Calculated properties

Q: What does r²SCAN give for Ba₁₀CuB₅N₁₂ (P4₂/m, #84)?
A: The mean atomic volume is 20 Å³ per atom.

Task: estimate the r²SCAN result for RaSiSe₃ (Pnma, #62).
Answer: mean atomic volume 30 Å³ per atom

Q: What does r²SCAN give for hafnium niobium silver germanide (HfNbAg₂Ge₄) (P4mm, #99)?
A: The mean atomic volume is 17 Å³ per atom.

Q: What does r²SCAN+U give for Ba2AlCr2F11 (P32)?
A: The mean atomic volume is 14 Å³ per atom.

Task: estimate the PET-OMat-S (machine-learned potential) result for HfCo2Ag (P4/mmm).
Answer: mean atomic volume 14 Å³ per atom

Q: What does MACE-MPA-0 (machine-learned potential) give for KLi₄NBr₂ (R-3m, #166)?
A: The mean atomic volume is 18 Å³ per atom.

Task: estimate the r²SCAN result for barium tantalum technetium oxide (Ba₇Ta₁₆TcO₄₈) (Cm, #8).
Answer: mean atomic volume 16 Å³ per atom

Q: What does r²SCAN give for L10 CuAu (P4/mmm, #123)?
A: The mean atomic volume is 15 Å³ per atom.
Experimentally, it has a volume of 14.39 Å³/atom (diffraction).

Q: What does r²SCAN give for ZnGa2GeO6 (R3)?
A: The mean atomic volume is 10 Å³ per atom.

Task: estimate the rigid-ion Morse (force field) result for cubic SrSnO3 (Pm-3m).
Answer: mean atomic volume 13 Å³ per atom
When SrSnO3 (Pnma) is measured, the volume is 13.13 Å³/atom (diffraction).

Task: estimate the r²SCAN result for strontium silver sulfide (SrAg₂S₂) (I4₁/amd, #141).
Answer: mean atomic volume 24 Å³ per atom

Task: estimate the r²SCAN+rVV10 result for C₄H₈N₁₀O₆ (P-1, #2).
Answer: mean atomic volume 9 Å³ per atom
As measured, it has a volume of 9.88 Å³/atom (150 K, diffraction).